Computed values

Within DFT-LDA, Cd₇Sn intermetallic (P4/mmm) (applied [001]–[100] shear of +3%) (remark: doubtful) is found to have an energy relative to the unstrained cell of -0.537 meV/atom.

The point defect Te_Br (site 2 of 2) in Li₃Cl₂Br (P3m1) (1/8 substitution) was studied in DFT-LDA (remark: doubtful: the moment doesn't fit the electron count, so bands are partly filled on this k-mesh), where its net spin moment of the cell equals 0.778 μB and its largest spin moment on one atom equals 0.318 μB.

ZnGaSbTe (P3m1) was studied in HSE06 hybrid DFT, where its theoretical band gap equals 0.82 eV.

Within r2SCAN meta-GGA, a (001)-oriented slab of titanium nickel silicide (TiNiSi₂) (~10 Å thick, indexed on the ordered crystal's axes) is found to have a theoretical band gap of 0.00 eV.

Fe₃Zn intermetallic (Fm3̄m) was studied in r2SCAN meta-GGA, where its density equals 7.96 g/cm³, its cohesive energy equals 3.82 eV/atom and its states at Fermi level equals 0.373 per eV per atom.

Sr₂MgMn₂P₂O₂ (I4̄m2) was studied in r2SCAN meta-GGA, where its formation energy equals -1.69 eV/atom.

The (100) surface of Cs2PdI6 (I4/mmm) (9.2 Å film) was studied in r2SCAN meta-GGA, where its mean distance to the nearest neighbour equals 2.971 Å, its distance between the film's outermost nuclei equals 8.162 Å and its shortest distance between two atoms equals 2.652 Å.

Within r2SCAN meta-GGA, alpha-LiMgP is found to have an electronic permittivity of 6.18, a lowest optical vibration of 308 cm⁻¹, a highest vibration at Γ, with the longitudinal shift of 416 cm⁻¹ and a frequency of Li in step with its own copies of 338 cm⁻¹.

Within r²SCAN+rVV10, sodium titanium vanadium selenide (NaTi₂VSe₄) (P3̄m1) is found to have a magnetisation of 0.00 T.

Within r2SCAN meta-GGA, zirconium iridium silicide (ZrIrSi) (Pnma) is found to have a bulk modulus of 216 GPa.

Within MACE-MPA-0 (machine-learned potential), cadmium telluride (CdTe) (+0.8% [110] uniaxial strain) is found to have an energy relative to the unstrained cell of 0.240 meV/atom and a uniaxial stress, positive in tension of 0.260 GPa.

Ca₂MgAl₃ intermetallic (R3̄m) was studied in DFT (PBEsol), where its density equals 2.31 g/cm³ and its states at Fermi level equals 0.53 per eV per atom.

SiC (P3m1) (-1% [11̄00] uniaxial strain) was studied in Tersoff (force field), where its energy relative to the unstrained cell equals 1.448 meV/atom and its uniaxial stress, positive in tension equals -4.399 GPa.

the Ni₂GeSi(001) surface (P2₁/m) (17.0 Å thick layer) was studied in MACE-MPA-0 (machine-learned potential), where its surface energy equals 1.30 J/m2.

Within r2SCAN meta-GGA, Heusler AgAuZn₂ is found to have a shear modulus of 27 GPa and a Young's modulus of 74 GPa.

zinc-blende ZnS (F-43m) (+2.4% biaxial strain in the (001) plane) was studied in DFT-LDA, where its volume equals 19.0 Å³/atom. When unstrained ZnS (F-43m) is measured, the volume is 19.78 Å³/atom (diffraction).